According to DFT (r2SCAN), 10H-zinc sulfide has a unit-cell parameter a of 3.810 Å, a c lattice constant of 31.14 Å, a density ρ of 4.134 g/cm^3 and a mean nearest-neighbour (NN) spacing of 2.333 Å. In the lab, ZnS (P63mc) shows a = 3.824, c = 31.2 Å (wurtzite 10H). In the lab, ZnS (phase not stated) shows a density of 4 g/cm³. According to DFT (r2SCAN), HfTi3O8 in Cm (-1% biaxial strain in the (001) plane) has a unit-cell parameter a of 10.44 Å, a lattice parameter b of 3.807 Å, a c lattice constant of 7.698 Å, a density ρ of 5.215 g/cm^3, a mean nearest-neighbour (NN) spacing of 1.937 Å and a shortest O–X distance (X in the first shell) of 1.905 Å. At the r²SCAN+D3(BJ) level, HfSnPtSe6 in R3, #146 (-1.2% biaxial strain in the (0001) plane) shows a unit-cell parameter a of 6.396 Å, a c lattice constant of 18.69 Å, a density ρ of 7.268 g/cm^3, a mean nearest-neighbour (NN) spacing of 2.562 Å, a shortest Pt–X distance (X in the first shell) of 2.528 Å and a d_max from Pt to its first coordination shell of 2.530 Å. At the DFT (r2SCAN) level, AlGaNAs in Pmm2, #25 (Pmm2 order with 44% unlike pairs) shows a unit-cell parameter a of 3.559 Å, a lattice parameter b of 3.589 Å, a c lattice constant of 15.08 Å, a density ρ of 4.801 g/cm^3 and a mean nearest-neighbour (NN) spacing of 2.105 Å. At the DFT-PBEsol level, Cl_S in FeRh2S4 in I41/amd, #141 (1 in 16) (remark: doubtful) shows a unit-cell parameter a of 6.748 Å, a c lattice constant of 9.535 Å, an average distance from the impurity site to its closest neighbour of 2.136 Å and a change in average atomic volume of 1.078 %. According to DFT (r2SCAN), Ag2CdPbO4 in I-42m, #121 has a unit-cell parameter a of 4.986 Å, a c lattice constant of 10.94 Å, a density ρ of 7.317 g/cm^3, a mean nearest-neighbour (NN) spacing of 2.165 Å and a mean bond length at the Ag site for 4-fold coordination of 2.326 Å. According to DFT (r2SCAN), Ti2NbV2Fe in C2/m, #12 (-1.5% biaxial strain in the (100) plane) has a unit-cell parameter a of 8.392 Å, a lattice parameter b of 5.048 Å, a c lattice constant of 4.843 Å, a density ρ of 6.487 g/cm^3, a mean nearest-neighbour (NN) spacing of 2.558 Å and a shortest Ti–X distance (X in the first shell) of 2.803 Å. According to DFT (r2SCAN), Y2HfTi3Ir4 in C222, #21 (-1.6% uniaxial strain along [100]) has a unit-cell parameter a of 5.959 Å, a lattice parameter b of 10.87 Å, a c lattice constant of 6.088 Å, a density ρ of 10.69 g/cm^3, a mean nearest-neighbour (NN) spacing of 2.679 Å and a shortest Hf–X distance (X in the first shell) of 2.611 Å. According to DFT (r2SCAN), Sn_Ga (site 1 of 3) in InGa5P4As2 in C222, #21 (1 in 10) has a unit-cell parameter a of 5.687 Å, a lattice parameter b of 16.80 Å, a c lattice constant of 5.669 Å, an average distance from the dopant site to its 4 nearest neighbors of 2.609 Å and a change in average atomic volume of 2.941 %. At the DFT (r2SCAN) level, Al substituting for Pd in pyrite-type PdN2 in Pa-3 (1 in 16) shows a unit-cell parameter a of 4.951 Å, an average distance from the dopant site to its 6 nearest neighbors of 2.082 Å and a change in average atomic volume of -4.024 %. At the DFT (r2SCAN) level, AgMnTiS4 in Imma, #74 (-3% biaxial strain in the (001) plane) shows a unit-cell parameter a of 6.860 Å, a lattice parameter b of 6.971 Å, a c lattice constant of 11.26 Å, a density ρ of 4.180 g/cm^3, a mean nearest-neighbour (NN) spacing of 2.388 Å and a shortest Mn–X distance (X in the first shell) of 2.366 Å. At the HSE06+D3 level, Kr (krypton) in P63/mmc, #194 shows a unit-cell parameter a of 4.285 Å, a c lattice constant of 6.994 Å, a density ρ of 2.502 g/cm^3, a mean nearest-neighbour (NN) spacing of 4.284 Å and a minimum distance from Kr to any other atom of 4.284 Å. Experimentally, Kr (P63/mmc) has a = 4 Å (film, 26 K). Experimentally, Kr (solid, Fm-3m) has a density of 3.09 g/cm³ (solidified gas). According to r²SCAN0, C40 VSi2 in P6422 has a unit-cell parameter a of 4.494 Å and a c lattice constant of 6.278 Å. Experiment gives it a = 4.562, c = 6.359 Å (hexagonal, CrSi2 type). At the hybrid DFT (HSE06) level, ScGaAl2N4 in Cmmm, #65 (-0.75% uniaxial strain along [100]) shows a unit-cell parameter a of 5.894 Å, a lattice parameter b of 8.430 Å, a c lattice constant of 2.991 Å, a density ρ of 5.021 g/cm^3, a mean nearest-neighbour (NN) spacing of 2.083 Å and a shortest Al–X distance (X in the first shell) of 2.100 Å. At the DFT (r2SCAN) level, In3As2Sb in P-3m1, #164 (+1.2% uniaxial strain along [0001]) shows a unit-cell parameter a of 4.049 Å, a c lattice constant of 10.51 Å, a density ρ of 6.856 g/cm^3, a mean nearest-neighbour (NN) spacing of 2.862 Å, a shortest Sb–X distance (X in the first shell) of 3.098 Å and a d_max from Sb to its first coordination shell of 3.098 Å. At the DFT (r2SCAN) level, Ge_Ga (next to 3 N and 1 P) in Ga3Al5N4P4 in Pm, #6 (1 in 6) shows a unit-cell parameter a of 6.343 Å, a lattice parameter b of 3.474 Å, a c lattice constant of 11.25 Å, an average distance from the dopant site to its 4 nearest neighbors of 2.333 Å and a change in average atomic volume of 1.808 %. According to r²SCAN+rVV10, Nb2MoSe4Te2 in P3m1, #156 (-1% uniaxial strain along [1-100]) has a unit-cell parameter a of 3.464 Å, a c lattice constant of 20.66 Å, a density ρ of 6.552 g/cm^3, a mean nearest-neighbour (NN) spacing of 2.635 Å, a shortest Mo–X distance (X in the first shell) of 2.707 Å and a d_max from Mo to its first coordination shell of 2.717 Å. At the DFT (r2SCAN) level, Ti5C4O in R-3m, #166 shows a unit-cell parameter a of 3.058 Å, a c lattice constant of 37.43 Å, a density ρ of 4.985 g/cm^3 and a mean nearest-neighbour (NN) spacing of 2.122 Å. At the HSEsol level, GdAl2 in Fd-3m, #227 shows a unit-cell parameter a of 7.849 Å. Experimentally, it has a = 7.9 Å (powder). At the r²SCAN+rVV10 level, Nb3MoSe2Te6 in P3m1, #156 (-1% uniaxial strain along [1-100]) shows a unit-cell parameter a of 3.567 Å, a c lattice constant of 27.56 Å, a density ρ of 7.052 g/cm^3, a mean nearest-neighbour (NN) spacing of 2.726 Å, a shortest Te–X distance (X in the first shell) of 2.720 Å and a d_max from Te to its first coordination shell of 2.789 Å. At the hybrid DFT (HSE06) level, In-site vanadium in hexagonal yttrium indium oxide in P63cm, #185 (1 in 6) shows a unit-cell parameter a of 6.237 Å, a c lattice constant of 12.20 Å, an average distance from the dopant site to its 5 nearest neighbors of 1.992 Å and a change in average atomic volume of -1.696 %. According to LAK, rhombohedral arsenic (remark: it relaxed far from the starting structure) has a unit-cell parameter a of 3.648 Å and a c lattice constant of 15.305 Å. Experimentally, it has a = 3.76, c = 10.555 Å (powder, 298 K). According to DFT (r2SCAN), gamma-silicon nitride has a unit-cell parameter a of 7.731 Å. In the lab, it shows a = 7.8 Å (γ, powder, X-ray diffraction). According to vdW-DF2, Rb4Ge(P2S6)2 in C2/c, #15 has a unit-cell parameter a of 12.592 Å, a lattice parameter b of 8.229 Å, a c lattice constant of 24.275 Å and an interaxial angle β of 99.91 °.